DFT results

Task: estimate the r2SCAN result for ScAlCTe in Pna21.
Answer: volume 20.1 Å³/atom

Task: estimate the r2SCAN result for CeNi9Si2 in I41/amd.
Answer: states at the Fermi level per eV per atom of its element (Ce 5d) 0.37, states at the Fermi level per eV per atom of its element (Ce 4f) 1.03, states at the Fermi level per eV per atom of its element (Ni 3d) 0.46 and states at the Fermi level per eV per atom of its element (Si 3p) 0.20

Q: What does r2SCAN+rVV10 give for Sn3SeS3 in Cmcm (remark: metallic, and in good metals electrons carry most of the heat)?
A: The bulk over shear modulus is 2.12, the longitudinal sound speed is 3.79 km/s, the transverse sound speed is 2.04 km/s, the mean sound speed is 2.28 km/s, the Debye temperature is 233 K and the minimum lattice thermal conductivity is 0.51 W/(m K).

Q: What does r2SCAN+U give for Cu4Si3O10 in I41/amd?
A: The net magnetic moment is 0.00 μB/atom.

Task: estimate the r2SCAN+D3(BJ) result for W2NbS5Te in P3m1.
Answer: formation energy -0.90 eV/atom

Q: What does r2SCAN give for MnPd2Ga in Fm-3m?
A: The formation energy is -0.60 eV/atom.
When it is measured, the formation enthalpy is -218 kJ/mol (L21).

Task: estimate the r2SCAN result for gold (Au) in I4/mmm.
Answer: states at the Fermi level 0.27 per eV per atom

Q: What does r2SCAN give for CaNi2Zn3 in P6/mmm?
A: The quadrupole coupling size (Ni) is 9.63 MHz, the highest NQR line (Ni) is 4.81 MHz, the field gradient Vzz (Zn) is 7.08 ×10²¹ V/m², the field gradient's asymmetry (Zn) is 0.44, the quadrupole coupling size (Zn) is 20.9 MHz and the highest NQR line (Zn) is 6.05 MHz.

Q: What does r2SCAN give for Y2ScPd3 in P-3m1?
A: The field gradient Vzz (Sc) is -0.35 ×10²¹ V/m², the field gradient's asymmetry (Sc) is 0.00, the quadrupole coupling size (Sc) is 1.85 MHz and the highest NQR line (Sc) is 0.395 MHz.

Q: What does r2SCAN+rVV10 give for hexagonal CdS(10-10) deposited on tetragonal ScVO4(100)?
A: The work of separation is 0.295 J/m², the shortest distance across is 2.52 Å and the interface dipole is 0.292 eV.

Q: What does r2SCAN give for Zr4ON3 in Cmmm?
A: The bulk modulus is 240 GPa.

Q: What does HSE06 give for Ga2B2P3Sb in R3m?
A: The calculated smallest direct gap is 1.336 eV and the hole mass (harmonic mean over directions) is 0.246 m_e.

Task: estimate the r2SCAN result for Fe11Si in Cmmm (at 6 GPa).
Answer: density of states within about 0.4 eV of the Fermi level 0.583 states/eV per atom, spin polarisation near the Fermi level -35.83 % and largest spin moment on one atom 2.667 μB

Q: What does r2SCAN with HSE06 band edges give for the La_Ca defect in CaCo2O4 in Pnma (under the most favorable growth conditions for the defect) (remark: further charges may be stable)?
A: The formation energy with Fermi level at valence band top (charge +1) is -0.44 eV and the formation energy with Fermi level at valence band top (charge 0) is 2.07 eV.

Q: What does r2SCAN give for Sr2PtHfO6 in P21/c?
A: The quadrupole coupling size (Hf) is 104 MHz and the highest NQR line (Hf) is 21.3 MHz.

Task: estimate the r2SCAN result for PTO (PbTiO3) in P21/c.
Answer: energy above hull 123 meV/atom, cohesive energy 5.63 eV/atom, density 6.37 g/cm³ and formation energy with spin-orbit coupling -2.360 eV/atom
In experiments on PbTiO3 (tetragonal, P4mm), the density is 7.94 g/cm³ (calculated from crystal structure). In experiments on PbTiO3 (P4mm), the formation enthalpy is -1191 kJ/mol, or -2.468 eV/atom (single crystal, 298 K, Knudsen effusion mass spectrometry with DSC heat capacities).

Q: What does r2SCAN give for ZrGa2 in Imma?
A: The nearest neighbours (Ga–Ga) is 2.51 Å and the nearest neighbours (Zr–Ga) is 2.89 Å.

Task: estimate the HSE06 result for La3BeInS7 in P63.
Answer: calculated least direct gap 2.66 eV and calculated band gap with spin-orbit coupling 2.54 eV

Q: What does r2SCAN give for amorphous Mo49Si29Al22 (remark: a learned potential made the glass; not converged)?
A: The thermopower at 300 K is 0.1 μV/K.

Task: estimate the r2SCAN result for Mg2HfS4 in P4122.
Answer: hole mass (in the ab plane) 1.5 m_e and hole mass (along c) 1.5 m_e

Task: estimate the r2SCAN result for LuAgMg2S4 in Cmmm.
Answer: net magnetic moment 0.00 μB/atom

Task: estimate the r2SCAN result for ZnInGaSeS3 in P1 (remark: signs depend on the cell's orientation).
Answer: piezoelectric stress coefficient (e31) 0.04 C/m², piezoelectric stress coefficient (e32) -0.07 C/m², piezoelectric stress coefficient (e33) -0.01 C/m², piezoelectric stress coefficient (e34) 0.02 C/m², piezoelectric stress coefficient (e35) 0.03 C/m² and piezoelectric stress coefficient (e36) -0.22 C/m²

Q: What does HSE06 give for Y2CdF8 in C2/m?
A: The calculated least direct gap is 7.58 eV and the calculated band gap with spin-orbit coupling is 7.47 eV.

Q: What does HSE06 give for SrTeSe2 in Pm?
A: The calculated band gap is 1.42 eV.

Task: estimate the MS-PBEl result for TaNbCu3Al3 in P4mm.
Answer: density of states within about 0.2 eV of the Fermi level 0.515 states/eV per atom

Task: estimate the r2SCAN result for the neutral V_O defect (6-fold site) in Ba2Sc2O5 in Ima2 (vs. pure elements, 36 atoms/cell).
Answer: formation energy 6.68 eV

Q: What does HSE06+D3 give for C3Br5AuClN in P21/m (remark: doubtful: the cell's symmetry or starting geometry may have kept it from a lower structure)?
A: The volume is 26.6 Å³/atom.

Task: estimate the r2SCAN result for Hf3TaAl2C2 in P3m1.
Answer: shear modulus 119 GPa, Young's modulus 286 GPa, Poisson ratio 0.20, density 10.4 g/cm³, hydrostatic bulk modulus 159 GPa and universal anisotropy index 0.07

Q: What does PET-OMat-S (machine-learned potential) give for ScTiAu2 in P4/mmm?
A: The volume is 18.6 Å³/atom.

Q: What does r2SCAN+U give for CuTi3Sn2(PO4)6 in P1?
A: The effective density of valence states at 300 K is 1e+21 per cm³, the distance to the next valence band of its spin is 0.72 eV and the distance to the valence top of the other spin is 0.55 eV.

Task: estimate the r2SCAN result for Gd2Zr2O7 in P21/c.
Answer: nearest neighbours (Zr–O) 1.99 Å and nearest neighbours (Gd–O) 2.27 Å

Task: estimate the r2SCAN with HSE06 band edges result for the V_Mg defect in Mg6GeO8 in Fm-3m.
Answer: zero phonon line (electron capture at charge -1) 3.68 eV, relaxation energy (electron capture at charge -1) 1.36 eV, mean phonon energy (electron capture at charge -1) 66 meV, lower bound on the Huang Rhys factor (electron capture at charge -1) 20.6, classical barrier to nonradiative capture (electron capture at charge -1) 1.00 eV and emission peak if radiative (electron capture at charge -1) 2.33 eV